Calculated properties

DFT (r2SCAN) gives rhombohedral ZnCuNiY in R3m, No. 160 (uniaxial [11-20] strain of +2%) a unit cell dimension a of 4.157 Å, a unit-cell parameter c of 13.44 Å, a crystallographic density D_x of 6.756 g/cm³, a mean distance to the closest neighbouring atom of 2.510 Å, a minimum first-shell coordination distance d_min of Ni of 2.425 Å and a distance from nickel to the furthest atom in its first coordination sphere of 3.004 Å.
DFT (PBEsol) gives cubic AlLiGe in F-43m, No. 216 a unit cell dimension a of 5.956 Å, a crystallographic density D_x of 3.350 g/cm³ and a mean distance to the closest neighbouring atom of 2.579 Å. Experimentally, it has a = 5.98 Å (cubic, X-ray diffraction).
DFT (r2SCAN) predicts that rhombohedral GaMn3Zr2 in R-3m, No. 166 (at a pressure of 5 GPa) has a unit cell dimension a of 4.861 Å, a unit-cell parameter c of 12.53 Å, a crystallographic density D_x of 8.101 g/cm³ and a mean distance to the closest neighbouring atom of 2.585 Å.
DFT (r2SCAN) predicts that orthorhombic InScY2N4 in Pmm2, No. 25 has a unit cell dimension a of 3.352 Å, a lattice parameter b of 4.794 Å and a unit-cell parameter c of 6.646 Å.
DFT (r2SCAN) gives monoclinic NiCo3Ru2 in Pm, No. 6 (at a pressure of 1.5 GPa) a unit cell dimension a of 6.044 Å, a lattice parameter b of 2.592 Å, a unit-cell parameter c of 9.296 Å, a crystallographic density D_x of 10.32 g/cm³, a mean distance to the closest neighbouring atom of 2.476 Å and a minimum first-shell coordination distance d_min of Ni of 2.457 Å.
DFT (r2SCAN) gives hexagonal Pd2YSi in P6_3/mmc, No. 194 a unit cell dimension a of 4.265 Å, a unit-cell parameter c of 9.139 Å, a crystallographic density D_x of 7.607 g/cm³, a mean distance to the closest neighbouring atom of 2.651 Å and a shortest interatomic distance d_min of 2.556 Å.
DFT (r2SCAN) predicts that Hf4NiPd7Sn4 in P-43m has a unit cell dimension a of 6.523 Å, a crystallographic density D_x of 11.92 g/cm³ and a mean distance to the closest neighbouring atom of 2.800 Å.
r2SCAN+rVV10 gives L21 SnCuRh2 a unit cell dimension a of 6.131 Å. Measurements on it find a = 6.146 Å (diffraction).
hybrid DFT (HSE06) predicts that orthorhombic MgCaSrPAs in Cmc2_1, No. 36 (at a pressure of 1 GPa) has a unit cell dimension a of 4.293 Å, a lattice parameter b of 16.54 Å, a unit-cell parameter c of 7.167 Å, a crystallographic density D_x of 3.365 g/cm³, a mean distance to the closest neighbouring atom of 2.743 Å and a minimum first-shell coordination distance d_min of Sr of 3.062 Å.
DFT (r2SCAN) predicts that orthorhombic Pb2Cs2Cl5Br in Amm2, No. 38 has a unit cell dimension a of 5.745 Å, a lattice parameter b of 11.44 Å, a unit-cell parameter c of 11.15 Å, a crystallographic density D_x of 4.249 g/cm³, a mean distance to the closest neighbouring atom of 3.013 Å and an average nearest-neighbor distance around Cl (CN = 2) of 2.865 Å.
DFT (r2SCAN) gives Ti3C2Ge in P63/mmc (+0.8% biaxial strain in the (0001) plane) a unit cell dimension a of 3.115 Å, a unit-cell parameter c of 17.72 Å, a crystallographic density D_x of 5.356 g/cm³, a mean distance to the closest neighbouring atom of 2.223 Å, a minimum first-shell coordination distance d_min of C of 2.095 Å and a distance from carbon to the furthest atom in its first coordination sphere of 2.207 Å. As measured, unstrained Ti3C2Ge (312 MAX phase, P63/mmc) has a density of 5.6 g/cm³. As measured, unstrained Ti3C2Ge (P63/mmc) has a = 3.09, c = 17.76 Å.
DFT (r2SCAN) gives monoclinic GaIn2ScN4 in Cm, No. 8 a unit cell dimension a of 10.55 Å, a lattice parameter b of 3.205 Å, a unit-cell parameter c of 5.542 Å, a crystallographic density D_x of 7.198 g/cm³, a mean distance to the closest neighbouring atom of 2.203 Å and an angle β between the conventional lattice vectors a and c of 99.83 deg.
optB88-vdW gives monoclinic H3PO4 in P2_1/c, No. 14 a unit cell dimension a of 5.734 Å, a lattice parameter b of 4.793 Å, a unit-cell parameter c of 11.456 Å and a crystallographic angle β of 94.82 deg.
DFT (PBEsol) gives tetragonal Pd2PuSi2 in I4/mmm, No. 139 (under biaxial strain of +0.8% in the (110) plane) a unit cell dimension a of 4.017 Å, a unit-cell parameter c of 10.33 Å, a crystallographic density D_x of 10.22 g/cm³, a mean distance to the closest neighbouring atom of 2.528 Å, a minimum first-shell coordination distance d_min of Si of 2.340 Å and a distance from silicon to the furthest atom in its first coordination sphere of 2.455 Å.
hybrid DFT (HSE06) gives Co substituting for Cu in Sr2Cu2HfSe5 in C2/m (25% Co) a unit cell dimension a of 13.59 Å, a lattice parameter b of 4.032 Å, a unit-cell parameter c of 9.684 Å, a mean dopant–neighbour distance over the 4 closest atoms of 2.448 Å and a ΔV_atom/V_atom of -0.097 %.
DFT (r2SCAN) gives orthorhombic CoZrSi in Pnma, No. 62 (under biaxial strain of -3% in the (100) plane) a unit cell dimension a of 6.601 Å, a lattice parameter b of 3.730 Å, a unit-cell parameter c of 6.861 Å, a crystallographic density D_x of 7.007 g/cm³, a mean distance to the closest neighbouring atom of 2.401 Å and a minimum first-shell coordination distance d_min of Co of 2.274 Å.